[r2SCAN with HSE06 band edges] diamond cubic Si [Fd-3m], S on Si's site (remark: further charges may be stable): zero-phonon line for electron capture in charge state +2 = 0.76 eV, reorganisation energy λ for electron capture by a centre of charge +2 = 0.09 eV, mean phonon energy of the q → q − 1 electron-capture transition with q = +2 = 41 meV, lower limit of the Huang-Rhys parameter for electron capture at q = +2 = 2.3, classical barrier for nonradiative electron capture in the +2 charge state = 1.17 eV, luminescence band maximum for radiative capture of an electron by the defect with charge +2 = 0.67 eV
[r2SCAN+rVV10] Nb₅Te₄(110)/AgGaTe₂(110) interface (remark: this method failed a lab check: work of separation): ideal work of separation = 0.62 J/m2
[r2SCAN meta-GGA] LaZn₃Si₂ [C2/m, no. 12]: 400–700 nm absorption cross section per volume of a sphere in water in the small-particle limit = 12 μm²/μm³, 700–1350 nm absorption cross section per volume of a sphere in water in the small-particle limit = 4.2 μm²/μm³
[r2SCAN meta-GGA] Mo₂C [P3̄1m, no. 162]: shear modulus = 154 GPa, E = 397 GPa, Poisson's ratio (μ) = 0.29, volumetric mass density = 9.07 g/cm³, bulk modulus −V(∂P/∂V) = 312 GPa, universal elastic anisotropy index = 0.11 [lab value: Mo2C (Pbcn): shear modulus 139 GPa (ultrasonic pulse-echo), Poisson's ratio 0.264 (ultrasonic pulse-echo), bulk modulus 307 GPa (by high-pressure x-ray diffraction); Mo2C (hexagonal L'3, P63/mmc): density 9.06 g/cm³ (x-ray); Mo2C (phase not stated): Young's modulus 540 GPa]